hexagonal Ni$_3$Cu (P6$_3$/mmc); r2SCAN; log-log slope of magnetic moment versus volume: 1.33; hydrostatic bulk modulus: 202 GPa
trigonal Ca$_{10}$Rh$_8$Te$_{21}$ (P312); a learned potential, on a structure that the potential relaxed and DFT didn't; equilibrium volume V$_0$ from ML force field relaxation only (no DFT relaxation): 28.38 Å³ per atom; MLFF formation energy E$_{form}$ of the MLFF-optimised structure without DFT re-optimisation: -1.078 eV/atom; ΔE$_{MLIP}$ vs. competing phases (MLIP-relaxed, not DFT-relaxed): 115 meV/atom
orthorhombic OsBr$_2$F$_2$ (Cmmm); r²SCAN+rVV10; hole eff. mass (c direction): 0.88 m0; m$_h$* (∥ a): 1.6 m0; hole effective mass along the b axis: 1.9 m0
monoclinic YSbSe$_3$ (P2$_1$/m), Dy substituting for Y (DyY), optimal growth conditions for forming the defect; r²SCAN+rVV10 with HSE06 band edges; defect formation energy of the 0 charge state for E$_F$ at the valence band edge: 0.07 eV
trigonal FeInF$_6$ (P$\bar{3}$1c); r²SCAN+U and HSE06; centre of the most intense infrared absorption band: 497 cm^-1; integrated molar absorption coefficient of the strongest IR band: 783 km/mol; total infrared intensity: 2561 km/mol; highest longitudinal-optic (LO) polar mode frequency: 635 cm^-1
half-Heusler ZrPdGe (F-43m); PBEsol; bulk modulus B$_0$: 145 GPa
rhombohedral Ti$_3$Mo$_3$PdAl (R3); r2SCAN (remark: doubtful); basal-plane resistivity due to electron-phonon scattering at 300 K: 215.2 micro-ohm cm; phonon-induced electrical resistivity in the c direction at 300 K: 179.1 micro-ohm cm; electron-phonon coupling strength λ: 0.800; electron mean free path at 300 K: 1.177 nm
orthorhombic La$_4$FeSb$_2$Se$_{10}$ (Pbcm); r²SCAN+rVV10; hole eff. mass (c direction): 0.91 m0; hole effective mass along the b axis: 11 m0
orthorhombic Ba$_5$In$_2$P$_6$ (Pbam); r²SCAN+rVV10; electron effective mass along c: 0.22 m0; effective electron mass in the b direction: 0.75 m0; electron effective mass along the a axis: 1.2 m0
triclinic ZnV$_2$O$_6$ (zinc metavanadate) (P$\bar{1}$); r2SCAN; modulus of rigidity (G): 50.5 GPa; tensile modulus: 129 GPa; Poisson's ratio: 0.28; mass per unit volume: 4.36 g/cm3; hydrostatic bulk modulus: 90.2 GPa; universal anisotropy index (5G_V/G$_R$ + K$_V$/K$_R$ − 6): 0.58 [experimental value: ZnV2O6 (C2): density = 4350 kg/m³; ZnV2O6 (monoclinic ambient phase, C2/m): bulk modulus = 129 GPa (300 K, high-pressure synchrotron powder XRD)]
monoclinic Rb$_2$ScNpTe$_4$ (P2/m); r²SCAN+rVV10; energy above the ground-state hull: 18 meV/atom; cohesive energy: 4.04 eV/atom; mass per unit volume: 5.51 g/cm3; E$_{form}$ (SOC): -1.383 eV/atom
rhombohedral FrAmTe$_2$ (R$\bar{3}$m); r²SCAN+rVV10; density of states at the Fermi level: 0.76 per eV per atom